{"formula": "ZrRuSi", "sg": "P21/m", "xc": "PBEsol+DMFT", "electronic heat capacity coefficient γ [mJ/(mol K²)]": 2.961}
{"formula": "tetragonal Al₃Ga₂Ti", "sg": "P4̄m2, tetragonal", "xc": "PBEsol+DMFT", "electronic heat capacity coefficient γ [mJ/(mol K²)]": 4.824}
{"formula": "RuAl2", "sg": "Pnma", "xc": "PBEsol+DMFT", "electronic heat capacity coefficient γ [mJ/(mol K²)]": 3.777}
{"formula": "hexagonal NiCo₅Rh₄", "sg": "P6̄m2, hexagonal", "xc": "PBEsol+DMFT", "electronic heat capacity coefficient γ [mJ/(mol K²)]": 135.4}
{"formula": "WNbSi", "sg": "Pmmn", "xc": "PBEsol+DMFT", "electronic heat capacity coefficient γ [mJ/(mol K²)]": 4.005}
{"formula": "NiAu7", "sg": "I4/mmm", "xc": "PBEsol+DMFT", "electronic heat capacity coefficient γ [mJ/(mol K²)]": 13.616}
{"formula": "cubic AlTi₃", "sg": "Pm3̄n, cubic", "xc": "PBEsol+DMFT", "electronic heat capacity coefficient γ [mJ/(mol K²)]": 16.824}
{"formula": "tetragonal V₃Nb₃C₅N", "sg": "P4/mmm, tetragonal", "xc": "PBEsol+DMFT", "electronic heat capacity coefficient γ [mJ/(mol K²)]": 24.92}
{"formula": "rhombohedral Al₃NiCo₃", "sg": "R3m, rhombohedral", "case": "(112̄0) face, 4.0 Å thick", "xc": "PBEsol+DMFT", "electronic heat capacity coefficient γ [mJ/(mol K²)]": 171.99}
{"formula": "tetragonal GaTi₃", "sg": "I4/mmm, tetragonal", "xc": "PBEsol+DMFT", "electronic heat capacity coefficient γ [mJ/(mol K²)]": 11.280}
{"formula": "orthorhombic NbMg₂As₃", "sg": "Cmc2₁, orthorhombic", "xc": "PBEsol+DMFT", "electronic heat capacity coefficient γ [mJ/(mol K²)]": 5.244}
{"formula": "RuCoGa2", "sg": "Fm-3m", "case": "(110) surface, 4.1 Å film", "xc": "PBEsol+DMFT", "electronic heat capacity coefficient γ [mJ/(mol K²)]": 65.20}
{"formula": "orthorhombic Ni₂Co₂ZrMg", "sg": "Imm2, orthorhombic", "case": "superlattice with a 1 + 1 repeat", "xc": "PBEsol+DMFT", "electronic heat capacity coefficient γ [mJ/(mol K²)]": 30.084}
{"formula": "hexagonal Al₃PtCo₂Zr₃", "sg": "P6̄2m, hexagonal", "xc": "PBEsol+DMFT", "electronic heat capacity coefficient γ [mJ/(mol K²)]": 14.490}
{"formula": "tetragonal In₆Ni", "sg": "P4/mmm, tetragonal", "xc": "PBEsol+DMFT", "electronic heat capacity coefficient γ [mJ/(mol K²)]": 10.024}
{"formula": "tetragonal Co₂Zr₂Ca", "sg": "I4/mmm, tetragonal", "xc": "PBEsol+DMFT", "electronic heat capacity coefficient γ [mJ/(mol K²)]": 10.525}
{"formula": "cubic MoWHfTa", "sg": "F4̄3m, cubic", "xc": "PBEsol+DMFT", "electronic heat capacity coefficient γ [mJ/(mol K²)]": 11.064}
{"formula": "cubic AlCo₇", "sg": "Fm3̄m, cubic", "case": "under biaxial strain of +2.25% in the (001) plane", "xc": "PBEsol+DMFT", "electronic heat capacity coefficient γ [mJ/(mol K²)]": 73.128}
{"formula": "Sc3Pd2Ga3Si", "sg": "P-62m", "case": "on the lattice of Sc3Pd2Al3Si", "xc": "PBEsol+DMFT", "electronic heat capacity coefficient γ [mJ/(mol K²)]": 6.579}
{"formula": "orthorhombic Zn₃Ru₆V₂Nb", "sg": "Immm, orthorhombic", "xc": "PBEsol+DMFT", "electronic heat capacity coefficient γ [mJ/(mol K²)]": 32.62}
{"formula": "B1-MoN", "xc": "PBEsol+DMFT", "electronic heat capacity coefficient γ [mJ/(mol K²)]": 4.934}
{"formula": "orthorhombic NbZrCN", "sg": "Pmma, orthorhombic", "xc": "PBEsol+DMFT", "electronic heat capacity coefficient γ [mJ/(mol K²)]": 1.912}
{"formula": "orthorhombic Co₅Cr", "sg": "Cmmm, orthorhombic", "xc": "PBEsol+DMFT", "electronic heat capacity coefficient γ [mJ/(mol K²)]": 36.354}
{"formula": "rhombohedral GaTi₂C", "sg": "R3m, rhombohedral", "xc": "PBEsol+DMFT", "electronic heat capacity coefficient γ [mJ/(mol K²)]": 3.104}
{"formula": "MnB", "sg": "Cmcm", "case": "+1.6% biaxial strain in the (010) plane, other dimensions held", "xc": "PBEsol+DMFT", "electronic heat capacity coefficient γ [mJ/(mol K²)]": 22.54, "measured": "unstrained MnB (Pnma): Sommerfeld coefficient = 5.48 mJ/(mol K²)"}
{"formula": "AlB2-type CrB₂", "xc": "PBEsol+DMFT", "electronic heat capacity coefficient γ [mJ/(mol K²)]": 18.894, "measured": "Sommerfeld coefficient = 12.99 mJ/(mol K²) (at a low temperature, from the heat capacity, on a single crystal)"}
{"formula": "MnP-type PdSi", "sg": "Pnma, orthorhombic", "xc": "PBEsol+DMFT", "electronic heat capacity coefficient γ [mJ/(mol K²)]": 1.110}
{"formula": "orthorhombic MoVP₂", "sg": "Pmc2₁, orthorhombic", "case": "superlattice with a 2 + 2 repeat", "xc": "PBEsol+DMFT", "electronic heat capacity coefficient γ [mJ/(mol K²)]": 6.256}
{"formula": "rhombohedral Co₄VSc₃", "sg": "R3̄m, rhombohedral", "case": "fixed Sc₃VRu₄ cell", "xc": "PBEsol+DMFT", "electronic heat capacity coefficient γ [mJ/(mol K²)]": 56.784}
{"formula": "monoclinic NbMoVS₆", "sg": "Cm, monoclinic", "case": "under biaxial strain of +2% in the (001) plane", "xc": "PBEsol+DMFT", "electronic heat capacity coefficient γ [mJ/(mol K²)]": 14.598}
{"formula": "Fe₂CaSiP", "case": "(100) thin film, roughly 8 Å in thickness, outermost Ca sites occupied by Ba", "xc": "PBEsol+DMFT", "electronic heat capacity coefficient γ [mJ/(mol K²)]": 42.840}
{"formula": "tetragonal Fe₂LaSi₂", "sg": "I4/mmm, tetragonal", "xc": "PBEsol+DMFT", "electronic heat capacity coefficient γ [mJ/(mol K²)]": 10.280}